{"compound": "YAu4ZnAl2", "space_group": "R-3m", "method": "DFT (r2SCAN)", "Re εr at 633 nm wavelength": -9.8, "ε2 at 633 nm": 14}
{"compound": "CuBO2", "space_group": "I-42d", "system": "boron vacancy (V_{B}), under the most favorable growth conditions for the defect", "method": "r²SCAN with HSE06 band edges", "E_f(q = -3, EF = E_VBM) [eV]": 4.46}
{"compound": "K2NaN9", "space_group": "C2/m", "method": "DFT (r2SCAN)", "formation enthalpy [eV per atom]": -0.15}
{"compound": "CH5NaO6P2", "space_group": "P21/c", "method": "r²SCAN with spin–orbit coupling", "valence-band spin-splitting energy [meV]": 0.00, "spin-splitting parameter α of the valence band [eV Å]": 0.00, "spin splitting of the conduction band [meV]": 0.00, "linear spin-splitting coefficient of the conduction band [eV Å]": 0.00}
{"compound": "Mg3BiAs2P", "space_group": "P3m1", "method": "r²SCAN+rVV10", "ρ_calc [g/cc]": 4.38, "energy relative to competing phases [meV/atom]": 181, "atomization energy per atom [eV per atom]": 2.93, "total density of states (TDOS) at EF [per eV per atom]": 0.10}
{"compound": "Zr2Ge3", "space_group": "Immm", "method": "DFT (r2SCAN)", "formation enthalpy [eV per atom]": -0.66}
{"compound": "La3U2Tc4", "space_group": "C2/m", "method": "DFT (r2SCAN)", "free-carrier plasma energy without interband screening [eV]": 2.05, "lowest principal unscreened plasma frequency [eV]": 1.71, "position of the lowest plasmon resonance [eV]": 14.67, "plasmonic FOM (−Re ε/Im ε) at 633 nm": 0.04, "fraction of incident sunlight absorbed by an opaque specimen [%]": 40, "daylight transmittance of a 10 nm film [%]": 18}
{"compound": "In3Ga4BAs8", "space_group": "P3m1", "method": "PET-OMAD-S (machine-learned potential)", "lowest ω_opt(Γ) (< 0 if imaginary) [cm-1]": 24.81}
{"compound": "Ba2Ca2Ga3", "space_group": "C2/m", "method": "DFT (r2SCAN)", "stiffness coefficient c44 [GPa]": 20.0, "stiffness coefficient c55 [GPa]": 11.5, "stiffness coefficient c66 [GPa]": 4.5, "stiffness coefficient c15 [GPa]": 2.3, "stiffness coefficient c25 [GPa]": -5.5, "stiffness coefficient c35 [GPa]": 0.8}
{"compound": "GaTh4Se3", "space_group": "Pm-3m", "method": "r²SCAN+rVV10", "Vzz(Ga) [×10²¹ V/m²]": 0.00, "Vzz(Se) [×10²¹ V/m²]": 2.15, "selenium electric field gradient (EFG) asymmetry parameter": 0.00}
{"compound": "Ba2SnBi5", "space_group": "I4mm", "method": "DFT (r2SCAN)", "lowest ω_opt(Γ) (< 0 if imaginary) [cm-1]": 26.73}
{"compound": "K3Sm2TbTe6", "space_group": "C2/m", "method": "r²SCAN+rVV10", "m*_DOS (electrons) [mₑ]": 1.3, "effective density of states in the conduction band at 300 K [cm⁻³]": 3.8e+19, "energy of the next conduction band above the lowest one [eV]": 0.23, "mh [mₑ]": 0.52, "m*_DOS,h [mₑ]": 1.0, "effective density of states in the valence band at 300 K [cm⁻³]": 2.5e+19}
{"compound": "calcium zirconium oxide", "space_group": "R3c", "method": "rigid-ion Morse (force field)", "elastic constant C44 [GPa]": 111.9, "Poisson's ratio νH in the Hill approximation": 0.295, "isotropic aggregate VP [km s⁻¹]": 8.202, "transverse elastic wave velocity in the polycrystal [km s⁻¹]": 4.424, "θD^el [K]": 620.6}
{"compound": "ordered Mg0.5Zn0.5Po", "space_group": "I-42d", "method": "r²SCAN+rVV10", "effective mass of electrons [mₑ]": 0.07}
{"compound": "MgGa2SnAs4", "space_group": "I-42m", "method": "r²SCAN+rVV10", "specific isochoric heat capacity cv at T = 298 K [J g⁻¹ K⁻¹]": 0.319}
{"compound": "La6AsSe3S2", "space_group": "C2/m", "method": "r²SCAN+rVV10", "centroid of the occupied As 4p PDOS (EF = 0) [eV]": -2.72, "Se 4p PDOS per atom integrated over occupied states": 4.5, "centroid of the occupied Se 4p PDOS (EF = 0) [eV]": -4.29, "S 3p PDOS per atom integrated over occupied states": 4.5, "centroid of the occupied S 3p PDOS (EF = 0) [eV]": -4.71}
{"compound": "SrLaCrTcO6", "space_group": "P21", "method": "r²SCAN+U", "bulk modulus B [GPa]": 180}
{"compound": "RbBiMgTe3", "space_group": "P21/m", "method": "r²SCAN+rVV10", "Rb 4p PDOS per atom integrated over occupied states": 6.0, "rubidium 4p band centre (filled states only, valence band top at zero) [eV]": -10.95, "Bi 6s PDOS per atom integrated over occupied states": 2.0, "bismuth 6s band centre (filled states only, valence band top at zero) [eV]": -10.22, "Bi 6p PDOS per atom integrated over occupied states": 2.5, "Te 5s PDOS per atom integrated over occupied states": 1.9}
{"compound": "CuPdSe2", "space_group": "P-1", "method": "DFT (r2SCAN)", "N_3d(EF) of Cu in states/(eV·Cu atom)": 0.35, "N_4d(EF) of Pd in states/(eV·Pd atom)": 0.22, "N_4p(EF) of Se in states/(eV·Se atom)": 0.55}
{"compound": "BiFe(SeO3)3", "space_group": "P212121", "method": "r²SCAN+U", "Fe-site μ_spin magnitude (incl. SOC) [μ_B]": 4.01}
{"compound": "Sr2Ca2Pt3", "space_group": "R-3m", "method": "DFT (r2SCAN)", "modulus of rigidity [GPa]": 23.4, "Young's modulus (Y) [GPa]": 60.6, "Poisson's ratio ν": 0.29, "ρ_calc [g/cc]": 7.70, "K [GPa]": 48.5, "AU": 0.35}
{"compound": "Tm3Al2", "space_group": "P42/mnm", "method": "DFT (r2SCAN)", "(ρλ)_max (worst transport axis) [×10⁻¹⁶ Ω m²]": 54.5}
{"compound": "GaAs/In0.5625Al0.3125Ga0.125P heterostructure, pseudomorphic on In0.625Al0.375P(001)", "method": "HSE06 with spin–orbit coupling", "barrier height for electrons going from GaAs to In0.5625Al0.3125Ga0.125P [eV]": 0.375, "barrier height for holes going from GaAs to In0.5625Al0.3125Ga0.125P [eV]": 0.651, "calculated band gap of GaAs [eV]": 1.11, "calculated band gap of In0.5625Al0.3125Ga0.125P [eV]": 2.14}
{"compound": "La3Zn3Ge2SbO14", "space_group": "P321", "method": "DFT (r2SCAN)", "volume per atom [Å^3/atom]": 13.7, "experiment": "La3Zn3Ge2SbO14 (C2): volume 13.53 Å³/atom (diffraction)"}